diamond-cubic germanium [Fd3̄m, #227], (N_Ge + C_Ge) complex by HSE06 → E(0/-) - E_VBM 0.36 eV, E_CBM - E(0/-) 0.39 eV, E(-/2-) - E_VBM 0.54 eV, E_CBM - E(-/2-) 0.20 eV, E(2-/3-) - E_VBM 0.57 eV, E_CBM - E(2-/3-) 0.18 eV
tetragonal CaPtGeSi₂ [I4mm, #107] by r²SCAN → absolute value of the nuclear quadrupole coupling constant of germanium 38.8 MHz, highest zero-field quadrupole resonance frequency of the Ge nuclei 6.46 MHz, main component Vzz of the EFG tensor at Si 4.89 ×10²¹ V/m²
LaS2 [Pnma], S vacancy, site 4c at 0.39 0.25 0.14 by r²SCAN with HSE06 band edges → ZPL of the conduction-band-to-defect transition (initial charge state +2) 0.79 eV, classical energy barrier to non-radiative electron capture by the defect in charge state +2 0.00 eV
monoclinic Cs₂Ba₂US₆ [C2/m, #12] by r²SCAN + SOC → bandgap (r2SCAN, SOC included) 1.11 eV
Ag2CdGeTe3Se [Cm] by r²SCAN+rVV10 → shear modulus G 13.3 GPa, Young's modulus 36.3 GPa, Poisson's ratio σ 0.36, volumetric mass density 5.95 g/cm^3, bulk modulus of elasticity 44.5 GPa, universal elastic anisotropy index 0.89
tetragonal La₂MgFeC [P4/mmm, #123] by r²SCAN → mean atoms-in-molecules (AIM) basin volume for La 26.4 Å3, mean atoms-in-molecules (AIM) basin volume for Mg 25.1 Å3, mean atoms-in-molecules (AIM) basin volume for Fe 20.4 Å3, mean atoms-in-molecules (AIM) basin volume for C 15.3 Å3
hexagonal LaIr₅ [P6/mmm, #191] by r²SCAN, from the Fermi surface → average plasma frequency 5.16 eV
monoclinic Cu₂ZrTeSeS [C2/m, #12] by r²SCAN + SOC → valence-band spin splitting 0.00 meV, coefficient α of the SOC-induced valence-band spin splitting 0.00 eV Å, CB spin splitting 0.00 meV, conduction-band spin-splitting constant α 0.00 eV Å
monoclinic BaLaBS₄ [P2₁/m, #11] by r²SCAN → maximum phonon frequency 652 cm^-1, highest LO phonon frequency at Γ 651 cm^-1, mean vibrational frequency 239 cm^-1, Debye temperature θD from the average phonon frequency 458 K, width of the largest phonon bandgap 158 cm^-1, vibrational energy at 0 K 44.4 meV per atom
rhombohedral In₄Al₃As₂Sb₅ [R3m, #160] by MACE-MPA-0 (machine-learned potential) → lowest optical phonon frequency at Γ (imaginary shown as negative) 21.89 cm^-1
Sr3MgRe2N6 [P-3m1] by r²SCAN → valence-band separation Ev1 − Ev2 0.61 eV
Nb5Si3 on Si(111), with segregated H by r²SCAN with HSE06 band edges (remark: this method failed its lab check) → electron Schottky barrier 0.33 eV, hole Schottky barrier 0.78 eV
amorphous Sn73Ge21Zr6 oxide by r²SCAN+rVV10 (remark: a learned potential made the glass) → gravimetric density 5.914 g/cm^3, Young's modulus 104.401 GPa, mean number of nearest neighbours around a cation 5.608, average bond length 2.023 angstrom, formation energy E_f -1.823 eV atom⁻¹
LuCoC [P42/mmc] by r²SCAN → net spin moment 0.0 μB per atom
glassy Si₃₃Te₆₇ by r²SCAN+rVV10 (remark: a learned potential made the glass) → gravimetric density 4.340 g/cm^3, Young's modulus 16.452 GPa, mean coordination number 2.673, average bond length 2.542 angstrom, formation energy E_f 0.019 eV atom⁻¹
tetragonal CrFe₂Si [I4/mmm, #139] by r²SCAN (remark: doubtful) → net spin moment 0.5 μB per atom [experiment: CrFe2Si (Fm-3m): saturation moment per atom = 0.5125 μB (polycrystal, 5 K, saturation magnetisation)]